Computed values

CuAsTe (Pnma); DFT (r2SCAN); unscreened intraband plasma energy: 1.79 eV; smallest principal Drude plasma energy ħω_p: 1.72 eV; lowest bulk plasmon energy: 17.03 eV; solar absorptance α_s (opaque): 59 %; fraction of daylight transmitted by a 10-nm-thick film: 34 %; width of the hyperbolic region: 0.00 eV
CrAgTe4 (P2/m); DFT (r2SCAN) (remark: not the ground state; without LO-TO splitting); highest Γ-point phonon frequency: 237 cm^-1
LiNaGeF6 (P312); PET-MAD-S 1.6 (machine-learned potential); atomic volume: 11.8 Å³/atom
Ge3Se2Te (010) (P21/m), 4.0 Å thin film; DFT (r2SCAN); E_vac − E_VBM: 5.28 eV
YScCu2 (P4/mmm), (110) surface, 7.0 Å film; PET-OMat-S (machine-learned potential); γ_surf: 1.02 J m⁻²
Ir2Mg3La (C2/m); DFT (r2SCAN); Bader partial charge averaged over La sites: 1.50 e; Bader partial charge averaged over Mg sites: 1.47 e; Bader partial charge averaged over Ir sites: -2.95 e
scandium sesquisulfide (P-1), S interstitial, in the growth limit that most favours this defect; r2SCAN with HSE06 band edges (remark: further charges may be stable); energy of formation for net charge 0 with the electron chemical potential at the VBM: 1.35 eV; energy of formation for net charge -1 with the electron chemical potential at the VBM: 3.71 eV
HgAg3Cl6 (P21/c); r2SCAN+rVV10; DOS at E_F: 0.55 per eV per atom
Co2Nb (P63/mmc); PET-OMat-S (machine-learned potential); atomic volume: 12.7 Å³/atom [measured: Co2Nb (Fd-3m): volume 12.95 Å³/atom (diffraction)]
double perovskite RhZnLa2O6; DFT (r2SCAN); square root of the a-axis mean-square displacement of La at 298 K: 0.077 angstrom; rms vibrational amplitude of La in the b direction at 298 K: 0.078 angstrom; rms displacement of La along c at 298 K: 0.075 angstrom; square root of the a-axis mean-square displacement of Zn at 298 K: 0.076 angstrom; rms vibrational amplitude of Zn in the b direction at 298 K: 0.074 angstrom; rms displacement of Zn along c at 298 K: 0.072 angstrom
Sr2SnO9P2 (C2/c); DFT (r2SCAN); elastic tensor component C44: 48.3 GPa; elastic tensor component C55: 68.5 GPa; elastic tensor component C66: 27.7 GPa; elastic tensor component C15: -11.1 GPa; elastic tensor component C25: 10.3 GPa; elastic tensor component C35: 26.6 GPa
gallium(II) sulfide (R-3m), Ti atom occupying a Ga lattice site, Ti doping level: 25%; HSE06+D3(BJ); calculated energy separation between the highest filled and lowest empty states: 0.000 eV
SrHo2S4 (Pnma); r2SCAN shifted to the HSE06 gap; a-axis refractive index at 589 nm: 2.41; n (E ∥ b, λ = 589 nm): 2.48; index of refraction along c at a wavelength of 589 nm: 2.46
Sc8C3N (R-3m); DFT (r2SCAN); volume-normalized absorption cross section of a small nanosphere in water (400–700 nm): 20 μm²/μm³; volume-normalized absorption cross section of a small nanosphere in water (700–1350 nm): 7.6 μm²/μm³
beta-manganese monosulfide; DFT-PBEsol (remark: in its own antiferromagnetic order); net spin moment: 0.00 Bohr magnetons per atom
luzonite AlGa3As4; GW (G0W0@r2SCAN); calculated direct band gap: 1.82 eV; Z(VBM): 0.78; quasiparticle weight at the conduction band minimum: 0.79; calculated band gap in the presence of spin-orbit coupling: 1.72 eV; calculated SOC-corrected minimum direct gap: 1.72 eV [measured: Ga0.75Al0.25As (alloy, F-43m): band gap 1.81 eV (film, 300 K, direct, reflectivity)]
BiSrO3 (C2/m), p-type transport; r2SCAN with spin–orbit coupling (remark: The undoped crystal's own electrons and holes change the coefficient by 10 μV/K or more up to 10¹⁸ per cm³ at 600 K and up to 10¹⁹ at 900 K, and the second set's often at heavier doping and lower temperature too. Those values, of which some even have their sign reversed, hang on the gap, and on giving electrons and holes the same relaxation time. r2SCAN usually makes a gap too narrow. HSE06 gives these bands a gap of 0.97 eV); 600 K Seebeck coefficient when doped to 1e+18 carriers per cubic centimeter: 371 μV K⁻¹; 600 K Seebeck coefficient when doped to 1e+19 carriers per cubic centimeter: 498 μV K⁻¹; 600 K Seebeck coefficient when doped to 1e+20 carriers per cubic centimeter: 306 μV K⁻¹; 600 K Seebeck coefficient when doped to 1e+21 carriers per cubic centimeter: 116 μV K⁻¹
C10H9CuN2O8 (P-1); r2SCAN+rVV10; conduction-band density-of-states effective mass: 12 m₀; conduction band effective density of states N_c at 300 K: 1e+21 cm^-3; energy offset of the second conduction band from the first: 0.08 eV; density-of-states mass m_d* for holes: 23 m₀; hole effective density of states (Nv) at 300 K: 2.8e+21 cm^-3; splitting of the top two valence bands: 0.63 eV
C8H12B2N4O5 (P21212); r2SCAN+rVV10; splitting of the top two valence bands: 0.00 eV
InPt2La (10-13) (P63/mmc), a half layer of In termination above LaPt2; DFT (r2SCAN); electron work function: 3.43 eV
CuFeSbAsO6 (R3); r2SCAN-L; net spin moment: 0.30 Bohr magnetons per atom
TaW3O9F3 (R32); r2SCAN, for the best-conducting or the mean polarisation; energy of the first plasmon for the polarisation of highest conductivity or averaged over polarisations: 1.44 eV
CdRb2P2S6 (P21/c); r2SCAN+rVV10; hull distance: 0.0 meV/atom; atomisation energy per atom: 3.48 eV per atom; density: 3.12 g/cm3
Sc2SiO7C (P-1); DFT (r2SCAN); conduction-band effective mass: 4.60 m₀